Simulation summary

We ran HSE12 on BaN$_2$ in I4/mmm, tetragonal and found that its calculated bandgap energy is 0.0 eV.
We ran HSE on HfPd$_7$ in Fm$\bar{3}$m, cubic (P = 1.5 GPa) and found that its calculated bandgap energy is 0.0 eV.
We ran r²SCAN on WCr11Si24 in F222 and found that its calculated bandgap energy is 0.5 eV.
When Ti$_4$Ni$_4$Zn$_2$Ge$_5$ in I$\bar{4}$, tetragonal is calculated with HSE, the calculated bandgap energy is 0.6 eV.
We ran HSE on SbAsSe$_3$ in Pnma, orthorhombic and found that its calculated bandgap energy is 0.9 eV.
We ran HSE on Ba$_2$Mg$_2$P$_3$ in C2/m, monoclinic and found that its calculated bandgap energy is 0.9 eV.
We ran HSE on Cs2TlTiOF5 in I4mm and found that its calculated bandgap energy is 5.1 eV.
When a sheet of GaAlSeS in P-3m1 (1 layer) is calculated with HSE06+D3, the calculated bandgap energy is 2.9 eV.
When ilmenite-type ZnSnO$_3$ is calculated with HSE, the calculated bandgap energy is 3.4 eV. Experiment gives it an optical gap of 3.7 eV (at an unstated temperature, by optical absorption).
When Mn$_3$Pb$_3$Se$_5$Te in P3m1, trigonal is calculated with HSE, the calculated bandgap energy is 0.9 eV.
We ran HSE on rock-salt PbPo and found that its calculated bandgap energy is 0.7 eV.
We ran HSE on Li2PuSbS4 in P2/m and found that its calculated bandgap energy is 1.7 eV.